Computed values

Cr₃N (P6₃22) was studied in PBEsol+DMFT, where its electronic heat capacity coefficient γ equals 12.116 mJ/(mol K²).
Within r2SCAN+rVV10, harmonic, at constant volume, CoGaLa₂O₆ (Pmma) is found to have a harmonic heat capacity at 298 K by r2SCAN of 197 J/(mol K).
Hf₄In₅Mn₂ (P2/m) was studied in r²SCAN, where its energy above hull equals 30 meV/atom, its cohesive energy equals 4.20 eV/atom, its states at Fermi level equals 0.48 per eV per atom, its unenhanced Sommerfeld coefficient equals 12.3 mJ/(mol K²), its density equals 10.24 g/cm³ and its formation energy with spin-orbit coupling equals -0.211 eV/atom.
S₃SeSnV (Ima2) (+2% equibiaxial strain in (001), other strain components zero) was studied in PBEsol+DMFT, where its electronic heat capacity coefficient γ equals 25.620 mJ/(mol K²).
Within r²SCAN, T′-La2CuO4 (I4/mmm) is found to have a volume at 300 K of 14.56 Å³/atom, a density at 300 K of 6.61 g/cm³, a static bulk modulus of 138 GPa, a bulk modulus at 0 K of 134 GPa, a bulk modulus at 300 K of 131 GPa and a heat capacity at constant pressure at 300 K of 152.6 J/(mol K). As measured, La2CuO4 (Cmce) has a volume of 13.58 Å³/atom (diffraction) and a density of 7.03 g/cm³ (single crystal, annealed in N2). As measured, La2CuO4 (orthorhombic, Cmce) has a bulk modulus of 112.5 GPa (single crystal, 297 K, from single-crystal elastic constants, resonant ultrasound).
Within r²SCAN, F₆PdPt (P2₁/c) is found to have an isochoric heat capacity (50 K) of 36.8 J/(mol K), an isochoric heat capacity (100 K) of 83.2 J/(mol K), an isochoric heat capacity (200 K) of 138.4 J/(mol K), an isochoric heat capacity (298 K) of 164.8 J/(mol K), an isochoric heat capacity (600 K) of 188.8 J/(mol K) and an isochoric heat capacity (1000 K) of 196.0 J/(mol K).
Within PET-MAD, harmonic, on a structure that the potential relaxed and DFT didn't, Rb2CuVO4 (P21/m) is found to have a ratio of the lowest phonon gap's upper edge to its lower (1 if there is no gap) by a learned potential of 1.17, a zero-point energy by a learned potential of 55.1 meV per atom and a vibrational entropy at 298 K by a learned potential of 247.2 J/(mol K).
LaOSnTe₂ (P4/nmm) was studied in r2SCAN+rVV10, where its energy above hull equals 41 meV/atom, its cohesive energy equals 4.86 eV/atom, its states at Fermi level equals 0.19 per eV per atom, its unenhanced Sommerfeld coefficient equals 2.20 mJ/(mol K²), its density equals 6.26 g/cm³ and its formation energy with spin-orbit coupling equals -1.746 eV/atom.
Within r²SCAN, ZrPd15Sn4 (P4/mmm) is found to have an energy above hull of 0.0 meV/atom, a cohesive energy of 4.59 eV/atom, a states at Fermi level of 0.20 per eV per atom, an unenhanced Sommerfeld coefficient of 9.2 mJ/(mol K²), a density of 11.21 g/cm³ and a formation energy with spin-orbit coupling of -0.570 eV/atom.
Within r²SCAN, AuZn₂Zr₂ (C2/m) is found to have an energy above hull of 93 meV/atom, a cohesive energy of 3.92 eV/atom, a states at Fermi level of 0.75 per eV per atom, an unenhanced Sommerfeld coefficient of 8.90 mJ/(mol K²), a density of 9.24 g/cm³ and a formation energy with spin-orbit coupling of -0.389 eV/atom.
Within r²SCAN, β-AlF₃ is found to have a volume at 300 K of 12.43 Å³/atom, a density at 300 K of 2.81 g/cm³, a static bulk modulus of 49 GPa, a heat capacity at constant pressure at 300 K of 74.8 J/(mol K) and a specific heat at 300 K of 0.889 J/(g K). Measurements on it find a volume of 12.36 Å³/atom (diffraction). Measurements on AlF3 (R-3c) find a bulk modulus of 53.06 GPa (powder, 295 K, diamond-anvil X-ray diffraction) and a heat capacity of 75.1 J/(mol K) (298 K). Measurements on AlF3 (trigonal, R-3c) find a density of 3.1 g/cm³.
La3Pt2Si3 (Cmcm) was studied in r²SCAN, where its energy above hull equals 20 meV/atom, its cohesive energy equals 5.77 eV/atom, its states at Fermi level equals 0.37 per eV per atom, its unenhanced Sommerfeld coefficient equals 7.04 mJ/(mol K²), its density equals 7.92 g/cm³ and its formation energy with spin-orbit coupling equals -1.119 eV/atom.